Calculated properties

[PBE0] MgCu2-type Al2Gd: bulk modulus K = 83 GPa; vs expt.: bulk modulus 78 GPa
[DFT-r2SCAN] HgMn2Te4 (Fd-3m, cubic): bulk modulus K = 47 GPa
[PET-OMat-S (machine-learned potential)] ordered BeSiP1.5As0.5 (C2, monoclinic): bulk modulus K = 88 GPa
[r2SCAN+U] CoFe5O24P6 (R3, rhombohedral): bulk modulus K = 155 GPa
[DFT-r2SCAN] B6O3N4 (P31m): bulk modulus K = 98 GPa
[DFT-r2SCAN] pyrochlore bismuth platinate: bulk modulus K = 199 GPa
[DFT-r2SCAN] Hf2Pt3TiZn3 (P63/mmc, hexagonal): bulk modulus K = 162 GPa
[DFT-r2SCAN] BaNb2As2 (I4/mmm): bulk modulus K = 80 GPa
[DFT-r2SCAN] AuCaPdY (Amm2, orthorhombic): bulk modulus K = 71 GPa
[DFT-r2SCAN] AgAu4Ba2Zn3 (P-4m2, tetragonal): bulk modulus K = 66 GPa
[DFT-r2SCAN] CaMgO7Si2Sr (P21, monoclinic): bulk modulus K = 93 GPa
[DFT-r2SCAN] Cu4InLa (F-43m, cubic): bulk modulus K = 100 GPa
[DFT-r2SCAN] Ca8N4Pt (F-43m, cubic): bulk modulus K = 53 GPa
[r2SCAN+rVV10] La4Ru2Cl (R-3m): bulk modulus K = 39 GPa
[DFT-r2SCAN] Au4Ba7Rh (Cm, monoclinic): bulk modulus K = 24 GPa
[DFT-r2SCAN] O6Ti2Zr (P1, triclinic): bulk modulus K = 176 GPa
[r2SCAN+U] CrNaO6Si2 pyroxene: bulk modulus K = 133 GPa; vs expt.: bulk modulus 134 GPa (with a fitted pressure derivative of 2.0, by high-pressure x-ray diffraction, on a single crystal)
[DFT-PBEsol] AuSbSn (F-43m, cubic): bulk modulus K = 79 GPa
[r2SCAN+U] BCuMnO3 (P1, triclinic): bulk modulus K = 39 GPa
[DFT-r2SCAN] TaIr4Al5 (P4/mmm): bulk modulus K = 226 GPa
[r2SCAN+rVV10] Re3S6Tl2 (C2/c, monoclinic): bulk modulus K = 49 GPa
[DFT-r2SCAN] Mn2Sb2TaV (P-4m2, tetragonal): bulk modulus K = 97 GPa
[DFT-PBEsol] AgSc3As2Se2 (P-4m2): bulk modulus K = 56 GPa
[DFT-r2SCAN] BBaNO (P21/c, monoclinic): bulk modulus K = 74 GPa
[r2SCAN+U] alpha-iron(II) orthosilicate: bulk modulus K = 138 GPa; vs expt.: bulk modulus 128 GPa (fayalite, adiabatic)
[DFT-r2SCAN] full-Heusler HfRu2Sn: bulk modulus K = 218 GPa
[DFT-r2SCAN] AuCo2Sn4 (R-3m, rhombohedral): bulk modulus K = 112 GPa
[r2SCAN+D4] Cd2I2Se (Cmc21, orthorhombic): bulk modulus K = 17 GPa
[DFT-r2SCAN] GaNiPdPt (Pmmm, orthorhombic): bulk modulus K = 201 GPa
[DFT-r2SCAN] Ti2C (Fd-3m): bulk modulus K = 148 GPa
[r2SCAN+rVV10] Ir2Ni2Rh (C2/m, monoclinic): bulk modulus K = 291 GPa
[r2SCAN+D4] As2SSe6 (C2/m, monoclinic): bulk modulus K = 37 GPa